GGA-PBEsol gives hexagonal PtRh3 in P-6m2 a density of electronic states g(E) within roughly 0.2 eV on either side of the Fermi level of 1.771 states/eV per atom, an avg. Fermi velocity v_F of 3.523 10⁵ m/s, a free-carrier plasma energy averaged over all directions of 7.409 eV, an ω_p (basal plane) of 7.161 eV, an intraband plasma energy for polarisation parallel to the c axis of 7.882 eV and a direction-averaged ρλ of 4.165 10⁻¹⁶ Ω m².
r²SCAN predicts that AlN: AlN with 1 C, 1 Sc and 3 H added, and 1 Al removed, structure 2a212d has an energy relative to the initial configuration of -0.63 eV.
r²SCAN+U+rVV10 gives trigonal Br6PdV2 in P-31m a largest local moment of 2.55 Bohr magnetons and a net magnetization of 0.00 T.
HSE06 gives BiB2AsO6 in P1 a formation energy of -1.84 eV/atom.
HSE06 predicts that CrVO4-type InO4P has a computed band gap E_g of 4.32 eV. As measured, it has a band gap of 4.5 eV (orthorhombic).
GGA-PBE gives rhombohedral CrO3V in R-3 a magnetic moment per atom of 0.00 μB per atom.
r²SCAN, from the elastic constants predicts that monoclinic O6Sr2TeZn in P21/c has a polycrystalline longitudinal sound velocity of 5.86 km/s, a polycrystalline transverse sound velocity of 2.96 km/s and a Debye temperature (T_D) derived from the elastic tensor of 419 K.
the learned potential PET-MAD, at its own relaxed structure and not DFT's gives NaCl in C2/m a MLIP-relaxed volume of 33.85 Å3/atom, a MLIP formation energy (MLIP-relaxed structures) of -2.010 eV/atom and a MLIP energy above competing phases (MLIP-relaxed structures) of 94 meV per atom. In experiments on NaCl (Fm-3m), the volume is 22.19 Å³/atom (diffraction) and the formation enthalpy is -411.2 kJ/mol (298 K, Kubaschewski thermochemical tables).
GGA-PBEsol predicts that AlB2-type B2Nb has a volume per atom of 9.1 Å3/atom.
PET-OMAD-S (machine-learned potential) gives rhombohedral BaTiO3 in R3m (at 7.5 GPa) a volume per atom of 12.1 Å3/atom. Measurements on BaTiO3 (R3m) at ambient pressure find a volume of 12.84 Å³/atom (diffraction).
MACE-MPA-0 (machine-learned potential) predicts that tetragonal As2CoLi2Mn in P-4m2 has a volume per atom of 15.0 Å3/atom.
PET-OMAD-S+D3(BJ) (machine-learned potential) predicts that rock-salt CaS in Fm-3m (-1.5% biaxial strain in the (001) plane) has a volume per atom of 20.9 Å3/atom. As measured, unstrained CaS (Fm-3m) has a volume of 23.03 Å³/atom (diffraction).